Calculated properties

Calculations on Al5N2P2As [R3m] with MACE-MPA-0 (machine-learned potential) yield a minimum optical phonon frequency ω_min at the Γ point (imaginary modes negative) of 53.96 cm^-1.

With r²SCAN, we obtain for LaRhTl [P-62m] a λ_dip (reflectance) of 400 nm and a dip reflectance of 44 %.

Calculations on Ag3Sn2Ge3P6 [I-43m] with r2SCANh yield a theoretical Eg^dir of 0.67 eV, a ρ_calc of 5.48 g/cm^3 and a formation energy with respect to competing phases of -11 meV atom⁻¹.

Calculations on R-3m CuCrO2(11-20) on P63mc BeO(10-10) with r2SCAN+rVV10 with HSE06 band edges yield a valence band lineup (film measured from the substrate) of 2.97 eV and a conduction band lineup (film measured from the substrate) of -3.36 eV.

Calculations on CaSi(BO3)2 [R-3] with r²SCAN yield a ratio of bulk to shear moduli (K/G) of 1.84, a longitudinal speed of sound of 9.00 km/s, a transverse sound velocity of 5.05 km/s, an average sound velocity of 5.62 km/s, a T_Debye of 793 K and a minimal lattice thermal conductivity (k_min) of 2.4 W/(m K).

With r²SCAN, we obtain for Ti3PdN [Imma] a bulk modulus B0 of 196 GPa.

With r²SCAN, we obtain for a (103)-oriented Gd2RhAg surface [P4/mmm] an electron work function of 3.12 eV.

With HSE, we obtain for LaCuTa2O7Cl [P4/mmm] a theoretical band gap of 2.80 eV.

With r2SCAN+rVV10 shifted to the HSE06 gap, we obtain for W3MoSe8 [P-6m2] a theoretical excess of the optical onset over the energy gap of 0.48 eV, a direct-transition absorption onset at α = 10 × 10⁴ cm⁻¹ of 2.07 eV, an absorption coefficient at 589 nm from direct transitions of 12 per μm and a photovoltaic efficiency limit of a 0.5 μm film from direct optical transitions of 19.1 %.

With HSE, we obtain for VCrB2 [Amm2] (under 5 GPa) a minimum optical phonon frequency ω_min at the Γ point (imaginary modes negative) of 285.0 cm^-1.

Calculations on InGa5As6 [P31m] ([11-20] axis strained by +3%, remaining dimensions unchanged) with GFN1-xTB (tight binding) yield a minimum optical phonon frequency ω_min at the Γ point (imaginary modes negative) of 42.74 cm^-1.

With r2SCAN+rVV10, we obtain for Li3AgAt4 [I-42m] a density of states effective mass for electrons of 0.24 m_e, a Nc at 300 K of 2.9e+18 cm⁻³, an energy of the next conduction band above the lowest one of 1.24 eV, an effective mass of a hole (m*h) of 1.3 m_e, a m*_DOS,h of 3.1 m_e and an effective DOS Nv (T = 300 K) of 1.4e+20 cm⁻³.

Calculations on GaSAt [P21/c] with r2SCAN+rVV10 yield an E_f of -0.59 eV atom⁻¹.

With r2SCAN+U+rVV10, we obtain for Sr2CrO3Br [P4/nmm] a mean onsite force constant of the strontium atoms of 125 N/m, a mean onsite force constant of the chromium atoms of 346 N/m, a mean onsite force constant of the oxygen atoms of 170 N/m and a mean onsite force constant of the bromine atoms of 64 N/m.

With r²SCAN, we obtain for NiGa2Al6 [Immm] an imaginary part of the dielectric constant due to interband transitions at 0.5 eV of 40, an imaginary part of the dielectric constant due to interband transitions at 0.75 eV of 23, an imaginary part of the dielectric constant due to interband transitions at 1 eV of 13, an imaginary part of the dielectric constant due to interband transitions at 1.25 eV of 20, an imaginary part of the dielectric constant due to interband transitions at 1.5 eV of 14 and an imaginary part of the dielectric constant due to interband transitions at 2 eV of 24.

Calculations on Sr3Pd4Al4 [Immm] with r²SCAN yield an elastic constant C44 of 21.9 GPa, an elastic constant C55 of 21.6 GPa and an elastic constant C66 of 59.0 GPa.

With r²SCAN, we obtain for V3RhC [C2/m] a vanadium 3d occupation number per atom of 3.8, a V 3d-band center vs. EF (occupied states) of -2.30 eV, a rhodium 4d occupation number per atom of 8.2, a Rh 4d-band center vs. EF (occupied states) of -3.34 eV, a carbon 2p occupation number per atom of 3.3 and a C 2p-band center vs. EF (occupied states) of -4.65 eV.

Calculations on 2H-NbS2 with rVV10 yield an average volume per atom of 20.2 Å3/atom.

Calculations on oxygen replacing selenium in ZrSe3 [P21/m] (site 2e, (x, y, z) = (0.74, 0.25, 0.45), μ limit with the lowest defect E_form) with r2SCAN+rVV10 with HSE06 band edges yield a formation energy at the VBM for charge state 0 of 1.70 eV, a formation energy at the VBM for charge state -1 of 2.93 eV and a formation energy at the VBM for charge state -2 of 4.40 eV.

Calculations on YInSn2 [P4/mmm] with r²SCAN yield a mean net atomic charge of Y from Bader analysis of 1.54 e, a mean net atomic charge of In from Bader analysis of -0.29 e and a mean net atomic charge of Sn from Bader analysis of -0.63 e.

With isotropic Eliashberg theory in r2SCAN, we obtain for In3Se2S2 [C2/m] a r2SCAN superconducting transition temperature from isotropic Eliashberg theory including any spin-orbit correction of 2.9 K.

Calculations on Te2AsPSe [C2/m] with r2SCAN+rVV10 (remark: doubtful: it includes the strain energy of another functional's geometry) yield a mixing energy relative to Te2As2Se and Te2P2Se in the R-3m structure of 7.106 meV atom⁻¹.

With r2SCAN+rVV10, we obtain for Mo2Se3S [P3m1] an electron band mass of 0.75 m_e.

With r2SCAN+rVV10, we obtain for Mg2HgSe3 [Cc] an E_hull of 33 meV atom⁻¹, an E_coh of 3.11 eV atom⁻¹, a ρ_calc of 4.99 g/cm^3 and a ΔEf with SOC of -1.037 eV atom⁻¹.

Calculations on the GaN/Ge2Sm2O7 interface with dielectric-dependent PBE0 (remark: a learned potential made the glass; 4f levels left out) yield a theoretical band-gap energy of the gate insulator of 5.785 eV.

With r2SCAN+rVV10, we obtain for C18H17NO [P-1] a density of states effective mass for electrons of 4.4 m_e, a Nc at 300 K of 2.3e+20 cm⁻³, an energy of the next conduction band above the lowest one of 0.14 eV, an effective mass of a hole (m*h) of 9.9 m_e, a m*_DOS,h of 9.0 m_e and an effective DOS Nv (T = 300 K) of 6.8e+20 cm⁻³.

Calculations on HfTa2Mo3 [P4/mmm] with r²SCAN yield an ε′(633 nm) of -3.7 and an absorptive part ε2 of the complex permittivity for 633 nm light of 14.

With r²SCAN, we obtain for V2WRu [P4/mmm] a bulk modulus B0 of 268 GPa.

Calculations on Cd2Hg2ZnSe5 [R3m] (-1.2% biaxial strain in the (10-10) plane) with HSE yield a theoretical Eg^dir of 0.589 eV, an elastic strain energy of 1.988 meV atom⁻¹ and a mean in-plane normal stress in the tension-positive convention of -0.948 GPa.

Calculations on NiGe2 [Cmce] (applied [100]–[010] shear of +2.25%) with rSCAN yield a DOS near EF (about ±0.4 eV) of 0.354 states/eV per atom.

With HSE, we obtain for YAB (YAl3(BO3)4) [R32] a theoretical band gap of 7.37 eV. As measured, it has an optical gap of 7.5 eV (ultraviolet transmission cutoff).

Calculations on SrZnS2 [P4/mbm] with r²SCAN yield an E_f of -1.47 eV atom⁻¹.